ordered In0.5Ga0.5N (R-3m); PBEsol; entropy at 298.15 K 44.88 J/(mol K)
Y3GaN4 (P-4m2); PET-OMAD-S (machine-learned potential); lowest optical phonon frequency at Γ (imaginary shown as negative) 90.58 cm-1; linear CTE α_avg (300 K) 2.483 ppm/K; Grüneisen γ(300 K) 0.420; Cp(300 K) 159.76 J/(mol K); entropy at 298.15 K 172.64 J/(mol K)
Au (Fm-3m), at 12 GPa; PET-OMAD-S (machine-learned potential); linear CTE α_avg (300 K) 10.82 ppm/K; Grüneisen γ(300 K) 2.870; Cp(300 K) 25.02 J/(mol K); entropy at 298.15 K 43.74 J/(mol K) [experiment: Au (fcc, Fm-3m) at ambient pressure: linear thermal expansion coefficient 14.4 10⁻⁶/K (293 to 373 K), Grüneisen parameter 2.95 (298 K), heat capacity 25.6 J/(mol K), standard entropy 47.4 J/(mol K) (298 K)]
Li7Si2 (P-3m1); PBEsol, harmonic, at constant volume; constant-volume heat capacity at 298 K (PBEsol, harmonic approximation) 188.1 J/(mol K)
2H-Si; PBEsol; lowest optical phonon frequency at Γ (imaginary shown as negative) 94.34 cm-1; linear thermal expansivity normal to the c-axis at 300 K 1.805 ppm/K; linear thermal expansion coefficient parallel to the c axis at 300 K 2.205 ppm/K; Grüneisen γ(300 K) 0.329; Cp(300 K) 20.01 J/(mol K); entropy at 298.15 K 19.86 J/(mol K) [experiment: Si (Fd-3m): Grüneisen parameter 0.44 (single crystal, 300 K), heat capacity 20.02 J/(mol K) (300 K, handbook value), standard entropy 18.8 J/(mol K) (298.15 K, evaluated compilation); Si (diamond, Fd-3m): linear thermal expansion coefficient 2.59 10⁻⁶/K (300 K); Si (phase not stated): linear thermal expansion coefficient 2.6 10⁻⁶/K (thermally oxidized Si substrate)]
NbSeCl (P-3m1); PET-MAD, harmonic (on a structure that the potential relaxed and DFT didn't); MLIP ratio of the top to the bottom of the first phonon gap (1 if gapless) 1.16; vibrational zero-point energy calculated with a machine learning force field 37.8 meV atom⁻¹; vibrational contribution to the entropy at T = 298 K (ML potential) 87.6 J/(mol K); MLIP harmonic CV(298 K) 68.4 J/(mol K)
Na2Te (Fm-3m); PET-OMAD-S (machine-learned potential); lowest optical phonon frequency at Γ (imaginary shown as negative) 133.5 cm-1; linear CTE α_avg (300 K) 35.46 ppm/K; Grüneisen γ(300 K) 1.590; Cp(300 K) 76.41 J/(mol K); entropy at 298.15 K 127.89 J/(mol K) [experiment: heat capacity 77.3 J/(mol K) (C1 type, 298.15 K)]
B2 CsCl; LDA; mean electronic dielectric constant ε∞ 3.170; linear CTE α_avg (300 K) 36.66 ppm/K; Grüneisen γ(300 K) 2.111; Cp(300 K) 52.38 J/(mol K); entropy at 298.15 K 95.92 J/(mol K); polarization-averaged long-wavelength refractive index 1.780 [experiment: electronic permittivity 2.6 (CsCl type, infrared reflectivity oscillator fit), linear thermal expansion coefficient 50 10⁻⁶/K (298 K), Grüneisen parameter 1.97 (expansion), heat capacity 52.5 J/(mol K) (bcc, 298 K), standard entropy 101 J/(mol K) (298.15 K, evaluated compilation), refractive index 1.62 (cubic, single crystal, at 2000 nm, 298 K)]